Benchmark for hexagonal LaCl3

### Heat capacity at 300 K
| source | value | notes |
|---|---|---|
| PBEsol | 96.48 J/(K mol LaCl3) | calculated |
| measured | 98.04 J/(mol K) | heat capacity, 298 K, adiabatic calorimetry |
| measured | 23.48 cal/(mol K) | heat capacity, 300.11 K, adiabatic calorimetry |
| measured | 98.13 J/(mol K) | heat capacity, 298 K |

### Formation energy
| source | value | notes |
|---|---|---|
| LDA | -2.677 eV/atom | calculated |
| PET-OMat-S+D3(BJ) (machine-learned potential) | -2.761 eV/atom | calculated |
| MS0 | -2.611 eV/atom | calculated |
| vdW-DF-cx | -2.671 eV/atom | calculated |
| PET-OMAD-S (machine-learned potential) | -2.008 eV/atom | calculated |
| PET-OMAD-S+D3(BJ) (machine-learned potential) | -2.089 eV/atom | calculated |
| r²SCAN+D3(BJ)-ATM | -2.858 eV/atom | calculated |
| PBE | -2.473 eV/atom | calculated |
| r²SCAN0 | -2.894 eV/atom | calculated |
| PET-OMat-S (machine-learned potential) | -2.629 eV/atom | calculated |
| r2SCAN | -2.795 eV/atom | calculated |
| PBEsol | -2.498 eV/atom | calculated |
| MACE-MPA-0 (machine-learned potential) | -2.566 eV/atom | calculated |
| HSE06 | -2.638 eV/atom | calculated |
| measured | -255.91 kcal/mol, or -2.7743 eV/atom | formation enthalpy, 298 K, solution calorimetry |
| measured | -1072 kJ/mol, or -2.778 eV/atom | formation enthalpy, powder, average of published experimental values |

### Bulk modulus
| source | value | notes |
|---|---|---|
| r²SCAN+rVV10 | 38.1 GPa | calculated |
| RPBE | 28.67 GPa | calculated |
| PBE | 31.66 GPa | calculated |
| r2SCAN | 35 GPa | calculated |
| PET-OMAD-S (machine-learned potential) | 25.18 GPa | calculated |
| PBEsol | 36.32 GPa | calculated |
| measured | 30.1 GPa | - |

### Cohesive energy
| source | value | notes |
|---|---|---|
| r2SCAN | 4.75 eV/atom | calculated |
| r²SCAN+rVV10 | 4.91 eV/atom | calculated |
| measured | 4.84 eV per atom | heats of formation |